Simulation summary

When rock-salt SrS (-0.5% uniaxial deformation along [001]) is calculated with PBE (remark: doubtful), the CBM effective mass is 0.40 m_e.
We ran phonons alone in PBEsol, at 300 K on Li2NiSi in F-43m and found that its electron MFP at 300 K is 10.6 nm.
We ran r2SCAN on rutile SnO2 and found that its incompressibility is 207 GPa. Experimentally, it has a bulk modulus of 212.31 GPa (rutile, 298 K, adiabatic, Hill average from single-crystal constants, ultrasonic pulse).
When rhombohedral W2N3 in No. 166 is calculated with r²SCAN+rVV10, the mean atomic volume is 11 Å^3/atom.
We ran r²SCAN+rVV10 on hexagonal PtTe2 in No. 194 and found that its calculated smallest direct bandgap minus fundamental bandgap of an isolated layer is 0.55 eV, its isolated-layer ionization energy IE (work function if metallic) is 4.91 eV, its vacuum level offset ΔE_vac between the two sides of an isolated layer is 0.00 eV, its calculated band gap shift of the free-standing single layer relative to the bulk is 0.61 eV and its areal magnetization of an isolated monolayer is 0 μB per nm².
We ran r2SCAN on hexagonal Nd3CuGeO7 in No. 173 (remark: 4f moments left out) and found that its net magnetic moment μ is 0.0 Bohr magnetons per atom.
When monoclinic CuBrCl in No. 8 is calculated with r²SCAN+rVV10, the calculated density is 4.28 g cm⁻³, the energy above the convex hull of competing phases is 2 meV/atom and the cohesive energy of the solid is 2.92 eV per atom.
When hexagonal SrP in No. 189 is calculated with PBEsol, the lattice constant a is 8.001 Å, the length of lattice vector c is 5.959 Å, the calculated density is 3.577 g cm⁻³ and the avg. NN distance r_NN is 2.668 Å. As measured, it has a = 8.04, c = 6.031 Å (diffraction).